Simulation summary

Co10Mn4VGe5 (R-3m) | r2SCAN | formation energy -0.3 eV/atom
Pu2SrNaTe4 (P2/m) | r2SCAN+rVV10 | DOS at EF with SOC 0.68 per eV per atom
Y2ZrIr3 (P-3m1) | N12 | calculated energy band gap 0.0 eV
BeLiN (P21/c), at 300 K | r2SCAN | κL ∥ a (within one 100 nm grain) 11 W/mK | b-axis lattice thermal conductivity of a single 100 nm grain 11 W/mK | c-axis κph within one 100 nm crystallite 19 W/mK
Mn3Sb(PO4)6 (R3) | r2SCAN+U | occupation n_3d per Mn atom 4.7 | Mn 3d-band center vs. EF (occupied states) -4.16 eV | occupation n_5s per Sb atom 0.6 | Sb 5s-band center vs. EF (occupied states) -10.46 eV | occupation n_5p per Sb atom 1.1 | Sb 5p-band center vs. EF (occupied states) -7.09 eV
Li2SiO3 (Cmc21) | RPBE | lattice parameter a 9.568 Å | lattice constant b 5.517 Å | unit-cell parameter c 4.795 Å [observed: a = 9.394, b = 5.404, c = 4.649 Å (298 K, diffraction, on the paper's own axes)]
SrCrVO5 (C2/c) | r2SCAN+U | distance to the convex hull 76 meV/atom | D_calc 4.37 g cm⁻³
W2UAg2O10 (Pnma) | HSE06 | calculated minimum direct energy gap 2.77 eV | calculated band gap with SOC 2.63 eV | calculated direct band gap with SOC 2.67 eV
Ga2Ni2LaMg (P-3m1), +1.6% biaxial strain in the (0001) plane | SevenNet-l3i5 (machine-learned potential) | strain energy 4.624 meV/atom | average in-plane stress (tensile positive) 2.542 GPa
CrAgS2 (R3m) | r2SCAN and PBEsol+U (remark: signs depend on the cell's orientation) | piezoelectric stress constant (e15) -0.22 C m⁻² | piezoelectric stress constant (e22) -0.36 C m⁻² | piezoelectric stress constant (e31) -0.04 C m⁻² | piezoelectric stress constant (e33) -0.36 C m⁻²
MoRb3N3 (Cmcm) | r2SCAN | NN Mo–N separation 1.81 Å | NN Rb–N separation 2.93 Å
Pt8U4CaSrBa2 (Cmm2) | r2SCAN | cell volume per atom 25 Å3/atom